Simulation summary

We ran r2SCAN+rVV10 on bcc Na(100) deposited on cubic LaMg(100), coincidence cell 2 and found that its interface separation energy is 0.690 J m-2, its minimum atom–atom distance between film and substrate is 3.08 Å and its contact potential difference (CPD) is -0.838 eV.
We ran DFT-r2SCAN on NaSrAlH₆ (space group F4̄3m, cubic) and found that its Vzz(Na) is 0.00 ×10²¹ V/m², its Vzz(Sr) is 0.00 ×10²¹ V/m², its Vzz(Al) is 0.00 ×10²¹ V/m², its Vzz(H) is 0.46 ×10²¹ V/m², its (Vxx − Vyy)/Vzz at the H site is 0.44 and its absolute value of eQV_zz/h at the hydrogen nucleus is 0.032 MHz.
We ran r2SCAN+U on CoB₂O₄ (space group C2/c, monoclinic) and found that its absolute value of eQV_zz/h at the boron nucleus is 0.576 MHz and its highest-frequency B NQR line is 0.312 MHz.
When YMg₂Zn₄ (space group Immm, orthorhombic) is calculated with DFT-r2SCAN, the mean Y Bader volume is 16.0 Å³, the mean Mg Bader volume is 7.9 Å³ and the mean Zn Bader volume is 25.4 Å³.
We ran DFT-HSE06 on MgHfO₃ (space group R3̄, rhombohedral) and found that its computed minimum direct energy gap is 6.78 eV.
We ran r2SCAN and r2SCAN+rVV10 on Sr₄OI₆ (space group P6₃mc, hexagonal) and found that its largest component of the Pockels tensor is 0.85 pm/V, its (n³r)_max is 6.59 pm/V and its maximum electro-optic figure of merit n³r/ε (ε along the field) is 0.71 pm/V.
When the Ba₃Y₄O₉ (011̄2) surface (space group R3, rhombohedral) is calculated with DFT-r2SCAN, the E_surf is 0.94 J m-2.
We ran DFT-r2SCAN on CaY₂Zn₄Si₄ (space group Immm, orthorhombic) and found that its absorptive part of the interband relative permittivity at 3 eV is 17 and its absorptive part of the interband relative permittivity at 5 eV is 9.1.
When Ta3WS8 (space group Imm2) is calculated with r2SCAN+rVV10, the net magnetic moment μ is 0.00 μ_B/atom.
We ran DFT-r2SCAN on Ti₂RhN (space group R3̄m, rhombohedral) and found that its average volume per atom is 12.3 Å^3/atom.
We ran PET-MAD-S 1.6 (machine-learned potential) on Ti₃C₂Si MAX phase (under biaxial strain of +2% in the (101̄0) plane) and found that its average volume per atom is 12.4 Å^3/atom. Experimentally, unstrained Ti3C2Si (P63/mmc) has a volume of 12.06 Å³/atom (diffraction).
When PbGe2Si5 (space group Pmm2) (+1.2% uniaxial strain along [001]) is calculated with DFT-r2SCAN (remark: doubtful: the gap is so narrow that the bands may be crossed or inverted), the computed lowest direct band-gap energy E_dir is 0.409 eV.
When Cu2Zn3(SO4)2(OH)6·4H2O (space group P-1) is calculated with r2SCAN+U, the net magnetic moment μ is 0.00 μ_B/atom.
We ran DFT-HSE06 on C₈H₆Br₂CuN₂ (space group C2/m, monoclinic) and found that its computed minimum direct energy gap is 2.69 eV.
We ran DFT-HSE06 on Sc2TeSe2 (space group Fddd) and found that its computed bandgap energy is 0.83 eV.
We ran optB88-vdW on WC-type RuB (+0.8% [112̄0] uniaxial strain) and found that its density of electronic states g(E) within roughly 0.2 eV on either side of the Fermi level is 0.298 states/eV per atom, its Fermi velocity averaged over the Fermi surface is 6.296 10⁵ m/s, its E(ε) − E(0) is 0.844 meV atom⁻¹ and its uniaxial stress (tension positive) is 3.247 GPa.
We ran r2SCAN shifted to the HSE06 gap + spin-orbit coupling on BiSnS₂Cl (space group C2/m, monoclinic) and found that its computed absorption edge offset above Eg is 0.34 eV, its threshold energy for direct absorption of 10 per micrometer is 1.28 eV, its direct absorption coefficient at 589 nm is 24 per μm and its η_max of an ideal 0.5 μm thick solar cell (direct transitions only) is 16.4 %.
When La₃CoRu (space group P2₁/m, monoclinic) is calculated with DFT-r2SCAN, the plasma frequency ωp is 1.94 eV, the root-mean-square Fermi velocity is 2.43 ×10⁵ m/s, the ρ0 × λ is 33.9 ×10⁻¹⁶ Ω m², the ωp,min is 1.50 eV, the largest principal value of ωp is 2.42 eV and the figure of merit ρλ along the optimal transport axis is 23.4 ×10⁻¹⁶ Ω m².
We ran DFT-r2SCAN on Be3Pt on amorphous SiO2 (remark: a learned potential made the glass) and found that its eWF is 4.125 eV and its vacuum work function of the separated metal slab is 4.333 eV.
When Na₂ZrSO₆ (space group R3̄, rhombohedral) is calculated with MACE-MPA-0 (machine-learned potential), the B0 is 160 GPa.
When Li₃PaPu₂Te₆ (space group C2/m, monoclinic) is calculated with r2SCAN+rVV10, the N(EF) including spin-orbit coupling is 0.78 per eV per atom.
When the Ba₅Ga₅Sn (0001) surface (space group P6̄m2, hexagonal) (outermost layer half a plane of Ba, subsurface BaGa) is calculated with DFT-r2SCAN, the WF is 2.25 eV.
We ran DFT-HSE06 on GdHoCu2O2S2 (space group P4mm) (remark: 4f levels left out) and found that its computed bandgap energy is 2.70 eV.
When Ta2Co3Ga (space group P63/mmc) is calculated with DFT-r2SCAN, the shortest Co–Co bond length is 2.32 Å, the closest Co–Ga contact distance is 2.48 Å and the closest Ta–Co contact distance is 2.82 Å.
We ran DFT-r2SCAN on Ba₂InGa₄Ge₃ (space group P4̄m2, tetragonal) and found that its absolute value of eQV_zz/h at the indium nucleus is 178 MHz and its highest-frequency In NQR line is 29.7 MHz.
When Ba₂TeSe₂ (space group I4/mmm, tetragonal) is calculated with DFT (LDA), the enthalpy of formation is -1.74 eV/atom.
We ran DFT-r2SCAN on K₂VO₂F₃ (space group Pnma, orthorhombic) and found that its B0 is 39 GPa.
We ran DFT-r2SCAN on iodide sodalite (Na₄Al₃Si₃O₁₂I) and found that its mean on-site interatomic force constant (IFC) for Na is 46 N/m, its mean on-site interatomic force constant (IFC) for Al is 490 N/m, its mean on-site interatomic force constant (IFC) for Si is 776 N/m, its mean on-site interatomic force constant (IFC) for O is 349 N/m and its mean on-site interatomic force constant (IFC) for I is 27 N/m.
We ran r2SCAN shifted to the HSE06 gap on Hf₂ON₂ (space group P1, triclinic) and found that its zero-frequency electronic refractive index is 2.47, its electronic dielectric constant is 6.12, its refractive index at 589 nm is 2.57, its zero-frequency electronic birefringence Δn(0) is 0.032, its Δn(589 nm) is 0.039 and its Abbe coefficient is 21.
We ran DFT (LDA) on HfTiCoNi (space group Amm2, orthorhombic) (with the lattice vectors of HfZrCoNi) and found that its density of electronic states g(E) within roughly 0.2 eV on either side of the Fermi level is 0.966 states/eV per atom and its Fermi velocity averaged over the Fermi surface is 2.464 10⁵ m/s.
We ran DFT-r2SCAN on TiAu4Al (space group C2/m) and found that its stiffness coefficient c46 is -3.1 GPa.
When ZnCr5N4 (space group Cmcm) is calculated with DFT-r2SCAN, the B0 is 189 GPa.